Experimental results

## Pr3Os4Ge13 (Pr3Rh4Sn13 type, Pm-3n, Z = 2)
Measured results
conventional cell volume: 752.8 Å³

## NaFeBP2O11 (P6122, Z = 6, 293 K, diffraction)
Measured results
conventional cell volume: 1231 Å³

## PrCd3 (D0_3 (BiF3 type), Fm-3m, Z = 4)
Measured results
conventional cell volume: 373.2 Å³

## Al (Fm-3m, 4 atoms per cell, diffraction)
Measured results
conventional cell volume: 65.64 Å³

## LaIn2Pd (Cmcm, Z = 4, X-ray diffraction)
Measured results
conventional cell volume: 371.9 Å³

## Nd3InN (cubic, Pm-3m, 5 atoms per cell)
Measured results
conventional cell volume: 123.5 Å³

## Cs3MnCl5 (Cs3CoCl5 type, I4/mcm, 36 atoms per cell, X-ray diffraction)
Measured results
conventional cell volume: 1270 Å³

## YMgGa (P-62m, Z = 3, 293 K, diffraction)
Measured results
conventional cell volume: 202.3 Å³

## Ho2O3 (Ia-3, 80 atoms per cell, diffraction)
Measured results
conventional cell volume: 1193 Å³

## RbOs2O6 (beta-pyrochlore, Fd-3m, Z = 8)
Measured results
conventional cell volume: 1036 Å³

## Nd2O3 (La2O3 type, P-3m1, 5 atoms per cell)
Measured results
conventional cell volume: 76.32 Å³

## In2S3 (I41/amd, 80 atoms per cell, 80 K, high-resolution powder XRD)
Measured results
conventional cell volume: 1869 Å³